Hf3NbC4 (space group Pm-3m, cubic) was studied in HSE03, where its lowest zone-center optical phonon frequency (negative if imaginary) equals 162.4 cm⁻¹.
CuMnRhSe4 (space group Imma, orthorhombic) was studied in r²SCAN, where its saturation magnetization equals 0.26 T and its spin polarization P at the Fermi energy equals 74 %.
2H-MoSeS (space group P63mc) was studied in GW (G0W0@r2SCAN), where its computed energy gap equals 1.29 eV. In the lab, MoSeS (P3m1) shows an optical gap of 1.78 eV (film, 1 layer, 0 K, photoluminescence of the neutral exciton).
Sn3S3Se2Te (space group P3m1, trigonal) (biaxial ε_∥ = -1.6%, (0001) plane) was studied in HSE06+D3(BJ), where its computed energy gap equals 0.00 eV.
A neutral O vacancy in Cu2ZnO4 (space group Fd-3m) (O-rich) was studied in r²SCAN, where its defect formation energy (no ionic relaxation) equals 2.14 eV and its ΔM_tot equals -2 μB.
Nb8Ir (space group I4/mmm) was studied in SevenNet-l3i5 (machine-learned potential), where its cell volume per atom equals 18.0 Å^3/atom.
Within HSE, ZnAl5 (space group Cmmm, orthorhombic) (with the lattice vectors of ZnGa5) is found to have an electronic DOS in a window of about ±0.2 eV centered on the Fermi energy of 0.372 states/eV per atom.
a cubic RuAl(110)/β-Ta2N(10-10) stack was studied in r2SCAN+rVV10, where its ideal work of separation (W_sep) equals 4.36 J/m², its minimum interfacial distance equals 2.20 Å and its work function of RuAl minus that of Ta2N equals 0.534 eV.
Within r²SCAN, Mg6Ni2Ga (space group Immm, orthorhombic) is found to have an unscreened Drude plasma energy of 4.23 eV, a minimum unscreened plasma energy over polarizations of 3.80 eV, a lowest plasmon frequency of 11.96 eV, a localized surface plasmon resonance quality factor −ε_1/ε_2 at 633 nm of 0.50, a solar absorptivity of the opaque material of 29 % and a visible light transmission (VLT) through a 10 nm film of 19 %.
Within r²SCAN, MgHfRh2 (space group P4/mmm, tetragonal) is found to have a mean atoms-in-molecules (AIM) basin volume for Mg of 5.4 Å^3, a mean atoms-in-molecules (AIM) basin volume for Hf of 12.5 Å^3 and a mean atoms-in-molecules (AIM) basin volume for Rh of 23.1 Å^3.
Cu2NpBr6 (space group P21/c, monoclinic) was studied in r2SCAN+U+rVV10, where its energy above the convex hull equals 0.0 meV/atom, its calculated density equals 5.38 g/cc and its formation energy per atom including spin-orbit coupling equals -1.131 eV per atom.
stannite Cu2CdGeTe4 was studied in r2SCAN with spin–orbit coupling (remark: The undoped crystal's own electrons and holes change the coefficient by 10 μV/K or more up to 10¹⁹ per cm³ at 300 K, up to 10²⁰ at 600 K and up to 10²⁰ at 900 K, and the second set's often at heavier doping and lower temperature too. Those values, of which some even have their sign reversed, hang on the gap, and on giving electrons and holes the same relaxation time. r2SCAN usually makes a gap too narrow. HSE06 gives these bands a gap of 0.48 eV), where its S (undoped, 300 K) equals -48 μV/K, its S (undoped, 600 K) equals -42 μV/K and its S (undoped, 900 K) equals -27 μV/K.
Within r²SCAN, La2IrInC (space group P4/mmm, tetragonal) is found to have a La 5d orbital occupancy per atom of 2.0, a centroid of the occupied La 5d PDOS (E_F = 0) of -2.57 eV, a La 4f orbital occupancy per atom of 0.2, a centroid of the occupied La 4f PDOS (E_F = 0) of -1.68 eV, an Ir 5d orbital occupancy per atom of 7.6 and a centroid of the occupied Ir 5d PDOS (E_F = 0) of -3.05 eV.
Within r2SCAN+rVV10, Sr3CaRh (space group C2221, orthorhombic) is found to have a 400–700 nm absorption cross section per volume of a sphere in water in the small-particle limit of 44 μm²/μm³ and a 700–1350 nm absorption cross section per volume of a sphere in water in the small-particle limit of 8.7 μm²/μm³.
Within r2SCAN+rVV10, the (0001) ordered Ge3Sb1.5As0.5 surface (space group R3m, rhombohedral) is found to have an E_surf of 0.16 J/m².
MgZn2P2 (space group P-3m1, trigonal) was studied in TASK, where its computed TASK lowest direct band gap minus fundamental band gap equals 0.59 eV.